Task: estimate the PET-OMat-S (machine-learned potential) result for Mg<sub>2</sub>Be<sub>4</sub>Se<sub>3</sub>Te<sub>3</sub> (P3m1).
Answer: formation energy -0.64 eV per atom

Task: estimate the HSE06 result for La substituting for Hf complexed with Al substituting for Hf (La<sub>Hf</sub>–Al<sub>Hf</sub>) in monoclinic hafnia (remark: the host may rearrange around Al_Hf–La_Hf(+1); a lower state of Al_Hf–La_Hf(+1) may be missing; the host may rearrange around Al_Hf–La_Hf(0)).
Answer: transition level above valence band (+1/0) 0.28 eV and transition level below conduction band (+1/0) 5.41 eV

Q: What does HSE06 give for P on O's site in amorphous Ta2O5 (mean over sites) (remark: this method failed its lab check; a learned potential made the glass)?
A: The transition level above valence band (+1/0) is 3.68 eV, the transition level below conduction band (+1/0) is 1.21 eV, the transition level above valence band (0/-1) is 3.29 eV, the transition level below conduction band (0/-1) is 1.60 eV, the transition level above valence band (+1/-1) is 3.48 eV and the transition level below conduction band (+1/-1) is 1.40 eV.

Task: estimate the r2SCAN+D3 result for Ge<sub>15</sub>S<sub>21.2</sub>Se<sub>63.8</sub> glass (remark: a learned potential made the glass).
Answer: formation energy -0.052 eV/atom

Q: What does r2SCAN+rVV10 give for ordered Hg<sub>0.5</sub>Cd<sub>0.5</sub>Te (P3m1)?
A: The mean phonon frequency (Hg) is 58 cm-1, the mean phonon frequency (Cd) is 94 cm-1 and the mean phonon frequency (Te) is 108 cm-1.

Task: estimate the MACE-MPA-0 (machine-learned potential) result for MgPtPdSi (Pmmm).
Answer: formation energy -0.65 eV per atom

Task: estimate the r2SCAN+rVV10 result for aluminum monotelluride (P-3m1).
Answer: elastic constant (C11) 75.7 GPa, elastic constant (C12) 19.4 GPa, elastic constant (C13) 10.0 GPa, elastic constant (C33) 24.5 GPa, elastic constant (C44) 7.8 GPa and elastic constant (C14) -4.2 GPa

Task: estimate the r2SCAN result for ThCr2Si2-type TlCo<sub>2</sub>S<sub>2</sub>.
Answer: volume 18.8 Å³ per atom
Experimentally, TlCo2S2 (I4/mmm) has a volume of 18.13 Å³/atom (diffraction).

Task: estimate the vdW-DF2 result for KIn(TeO<sub>3</sub>)<sub>2</sub> (Pnma).
Answer: lattice constant a 13.710 Å, lattice constant b 6.004 Å and lattice constant c 8.619 Å
In experiments on it, a = 13.304, b = 5.834, c = 8.251 Å (298 K, diffraction, on the paper's own axes).

Task: estimate the r2SCAN+rVV10 result for BaZnGeSe4 (Ama2) (at 600 K).
Answer: lattice thermal conductivity (a) 0.72 W/(m K), lattice thermal conductivity (b) 0.85 W/(m K) and lattice thermal conductivity (c) 1.4 W/(m K)

Q: What does r2SCAN give for CaPd<sub>2</sub>In (Fm-3m)?
A: The volume is 19.0 Å³ per atom.

Q: What does r2SCAN give for LaRhPdSnSb (P4/nmm)?
A: The bulk modulus is 109 GPa.

Q: What does r2SCAN with HSE06 band edges give for Mg substituting for In (Mg<sub>In</sub>) in luzonite-type In<sub>0.25</sub>Ga<sub>0.75</sub>P (P-43m) (under the most favorable growth conditions for the defect)?
A: The formation energy with Fermi level in mid gap is 0.34 eV.

Task: estimate the r2SCAN+rVV10 result for ordered Mg<sub>0.5</sub>Cd<sub>0.5</sub>Te (R3m).
Answer: magnetic moment 0.00 μB per atom

Task: estimate the r2SCAN+rVV10 result for W(110) on YF3(111) (β-YF3 structure).
Answer: spacing 2.09 Å

Task: estimate the rVV10 result for a sheet of Pt2Se3Te (C2/m) (1 layer).
Answer: cleavage energy 0.52 J/m²